Calculated properties

DFT-r2SCAN predicts that TiMn2 Laves phase has a largest atomic moment of 2.85 μB, a magnetisation of 0.00 T and a size of the spin polarisation at Fermi level of 0.00 %.
r2SCAN+U gives monoclinic CuMgV2O7 (#9) a largest atomic moment of 0.67 μB, a magnetisation of 0.00 T and a lead of parallel spins over the best other order of -5 meV per magnetic atom.
SCAN predicts that K4CaRhNb4O15 (P4/m) (remark: the magnetic order is undecided) has a largest atomic moment of 0.43 μB, a magnetisation of 0.04 T, a size of the spin polarisation at Fermi level of 100 % and a lead of parallel spins over the best other order of -1 meV per magnetic atom.
DFT-r2SCAN gives V4MnNiIrSn (Pmmm) a largest atomic moment of 3.45 μB, a magnetisation of 0.28 T and a size of the spin polarisation at Fermi level of 12 %.
DFT-r2SCAN predicts that Ba3Fe4Zn2As4P2 (I4mm) has a largest atomic moment of 2.90 μB, a magnetisation of 0.00 T, a size of the spin polarisation at Fermi level of 0.00 % and a lead of parallel spins over the best other order of -304 meV per magnetic atom.
DFT-r2SCAN predicts that triclinic Ba2Mn3GaGeAs3 (#1) (remark: the magnetic order is undecided) has a largest atomic moment of 4.02 μB, a magnetisation of 0.25 T, a size of the spin polarisation at Fermi level of 75 % and a lead of parallel spins over the best other order of -293 meV per magnetic atom.
DFT-r2SCAN gives beta-MnO2 a largest atomic moment of 2.39 μB, a magnetisation of 0.00 T and a lead of parallel spins over the best other order of -58.8 meV per magnetic atom. Experimentally, MnO2 (P42/mnm) has an ordered moment of 2.34 μB (for Mn).
DFT-r2SCAN gives Cu3Cr4Te8 (Imm2) a largest atomic moment of 3.15 μB, a magnetisation of 0.36 T, a size of the spin polarisation at Fermi level of 37 % and a lead of parallel spins over the best other order of 19 meV per magnetic atom.
r2SCAN+U predicts that SrCa5Mn2As2F10 (R-3m) has a largest atomic moment of 3.92 μB, a magnetisation of 0.00 T and a lead of parallel spins over the best other order of -127 meV per magnetic atom.
DFT-r2SCAN predicts that tetragonal BaMgCo2N2 (#132) has a largest atomic moment of 1.52 μB, a magnetisation of 0.00 T and a lead of parallel spins over the best other order of -295.3 meV per magnetic atom.
DFT-r2SCAN gives TiHg2 (P63/mmc) a largest atomic moment of 1.16 μB, a magnetisation of 0.00 T, a size of the spin polarisation at Fermi level of 0.00 % and a lead of parallel spins over the best other order of -16 meV per magnetic atom.
r2SCANh predicts that FeVO4 (Cc) has a largest atomic moment of 3.86 μB, a magnetisation of 0.00 T and a lead of parallel spins over the best other order of -126 meV per magnetic atom. Measurements on FeVO4 (P-1) find an ordered moment of 4.51 μB (for Fe, the largest of three sites, along the ellipse's major axis, at 2 K, by neutron diffraction).
DFT-r2SCAN predicts that cubic Sc6Ir2O (#225) has a largest atomic moment of 0.19 μB, a magnetisation of 0.00 T, a size of the spin polarisation at Fermi level of 0.00 % and a lead of parallel spins over the best other order of -14 meV per magnetic atom.
DFT-PBEsol gives cubic ZrCo5 (#216) a largest atomic moment of 1.70 μB, a magnetisation of 1.05 T, a size of the spin polarisation at Fermi level of 68 % and a lead of parallel spins over the best other order of 79 meV per magnetic atom.
DFT-r2SCAN gives cubic VRu3C (#221) a largest atomic moment of 1.67 μB, a magnetisation of 0.15 T, a size of the spin polarisation at Fermi level of 69 % and a lead of parallel spins over the best other order of 17 meV per magnetic atom.
DFT-r2SCAN predicts that orthorhombic CuZrO3 (#62) has a largest atomic moment of 0.62 μB, a magnetisation of 0.00 T and a lead of parallel spins over the best other order of -44 meV per magnetic atom.